DFT results

Q: What does r²SCAN+rVV10 shifted to the HSE06 gap give for Ca2SiSe4 (Pnma)?
A: The refractive index at long wavelengths is 2.20, the electronic permittivity is 4.86, the refractive index at 589 nm is 2.30, the birefringence at long wavelengths is 0.049, the birefringence at 589 nm is 0.058 and the Abbe number is 17.

Task: estimate the a dielectric-dependent hybrid+SOC result for the LaGa$_{0.5}$Lu$_{0.5}$O$_{3}$/AgNbO$_{3}$ heterojunction, pseudomorphic on GdScO$_{3}$(001).
Answer: hole barrier from the first layer into the second -0.578 eV, calculated first layer's gap 6.703 eV and calculated second layer's gap 2.268 eV

Q: What does HSE06 give for a (100) thin film of NbIr$_{2}$Cu (t$_{film}$ ≈ 8 Å, surface ∥ parent {110}_tet, Zn replacing the outermost Cu)?
A: The density of states within about 0.2 eV of the Fermi level is 0.673 states/eV per atom.

Q: What does r²SCAN give for TaFe$_{4}$Zn (F$\bar{4}$3m) (remark: doubtful)?
A: The orbital moment of the most magnetic element is 0.054 μB.

Task: estimate the HSE06+SOC result for LaP$_{5}$ (P2$_{1}$/m).
Answer: undoped carriers of each sign (300 K) 1.9e+14 per cm³, undoped carriers of each sign (600 K) 2.1e+17 per cm³ and undoped carriers of each sign (900 K) 2.9e+18 per cm³

Q: What does HSE06 give for Ba$_{2}$BiInS$_{5}$ (Cmc2$_{1}$)?
A: The volume is 27.6 Å³ per atom.
Experiment gives it a volume of 27.36 Å³/atom (293 K, diffraction).

Q: What does r²SCAN give for NbC/AlP (110)?
A: The interface energy is 1.06 J/m².

Task: estimate the HSE06+SOC result for p-type transport in K$_{3}$NaP$_{2}$O$_{6}$F$_{2}$ (P$\bar{3}$m1).
Answer: Seebeck coefficient at 300 K (doping 1e+18 per cm³) 660 μV/K, Seebeck coefficient at 300 K (doping 1e+19 per cm³) 462 μV/K, Seebeck coefficient at 300 K (doping 1e+20 per cm³) 265 μV/K and Seebeck coefficient at 300 K (doping 1e+21 per cm³) 99 μV/K

Task: estimate the r²SCAN+rVV10 shifted to the HSE06 gap result for NaH$_{2}$SI (Pmma).
Answer: refractive index at 589 nm (along a) 1.73, refractive index at 589 nm (along b) 1.83 and refractive index at 589 nm (along c) 1.89

Q: What does r²SCAN give for the (100) surface of Sb2O3 (Pccn) (ending in Sb over O)?
A: The outer atoms move out from slab middle (Sb) is -0.11 Å.

Q: What does r²SCAN give for LiAuCl$_{4}$ (C2/c)?
A: The distance to the next valence band is 0.01 eV.

Q: What does HSE06+SOC give for electrons in SnTa2O6 (C2/c)?
A: The Seebeck coefficient at 300 K (doping 1e+18 per cm³) is -717 μV/K, the Seebeck coefficient at 300 K (doping 1e+19 per cm³) is -518 μV/K, the Seebeck coefficient at 300 K (doping 1e+20 per cm³) is -320 μV/K and the Seebeck coefficient at 300 K (doping 1e+21 per cm³) is -120 μV/K.

Q: What does r²SCAN give for a-SiO$_{2}$/largely crystalline HfO$_{2}$ with a layer of (Ca,Sm)O$_{x}$, Ca:Sm = 50:50 (remark: a learned potential made the glass)?
A: The threshold shift is -0.645 V, the added thickness is 2.426 Å and the energy per cation from its crystalline oxide is -0.474 eV.

Q: What does DD-RSH-CAM give for HgCd$_{3}$Te$_{4}$ (Amm2) (lattice parameters set to HgZn$_{3}$Te$_{4}$ values)?
A: The calculated band gap is 1.62 eV.
Experiment gives Cd0.75Hg0.25Te (alloy, F-43m) an optical gap of 1.03 eV (film, electrodeposited, annealed at 300 C, optical absorption).

Task: estimate the r²SCAN result for Ba$_{2}$CaAl$_{2}$Ge$_{2}$ (Immm).
Answer: elastic constant (C11) 102 GPa, elastic constant (C12) 14.8 GPa, elastic constant (C13) 18.5 GPa, elastic constant (C22) 59.7 GPa, elastic constant (C23) 19.4 GPa and elastic constant (C33) 62.9 GPa

Task: estimate the HSE06 result for the (100) surface of InRhO$_{3}$ (Pnma) (top layer 2 O, then InO, from the bulk band edges).
Answer: surface ionization energy 5.80 eV

Q: What does PBEsol give for Mg$_{2}$HfZrRh$_{2}$Ga$_{2}$ (P$\bar{4}$m2)?
A: The calculated band gap is 0.00 eV.

Task: estimate the r²SCAN+rVV10 with HSE06 band edges result for the rutile-type TiO$_{2}$ (101)/CoAl (110) interface.
Answer: electron barrier 0.52 eV

Task: estimate the r²SCAN with HSE06's shift result for amorphous Si$_{0.71}$Sr$_{0.29}$O$_{1.71}$ (remark: a learned potential made the glass).
Answer: calculated Tauc gap 6.19 eV and refractive index at 633 nm 1.562

Q: What does r²SCAN give for Sc$_{2}$Ru$_{3}$Ga$_{2}$ (C2/m)?
A: The permittivity at 633 nm (ε1) is 1.1 and the permittivity at 633 nm (ε2) is 26.

Q: What does PBEsol give for FePdAl$_{2}$ (P4/mmm)?
A: The calculated band gap is 0.00 eV.

Task: estimate the r²SCAN+rVV10 result for K$_{2}$CdSb(SH)S$_{3}$ (P$\bar{1}$).
Answer: elastic constant (C45) -0.2 GPa, elastic constant (C46) -0.2 GPa and elastic constant (C56) 0.1 GPa

Task: estimate the r²SCAN result for the (31$\bar{1}$) surface of Ti$_{5}$N$_{2}$ (C2/c).
Answer: work function 3.05 eV

Task: estimate the r²SCAN with HSE06 band edges result for interstitial Be in K2Na4Be2O5 (P42/mnm) (in the growth that favours it most) (remark: further charges may be stable).
Answer: formation energy with Fermi level at valence band top (charge +2) -1.81 eV, formation energy with Fermi level at valence band top (charge +1) 1.11 eV and formation energy with Fermi level at valence band top (charge 0) 4.99 eV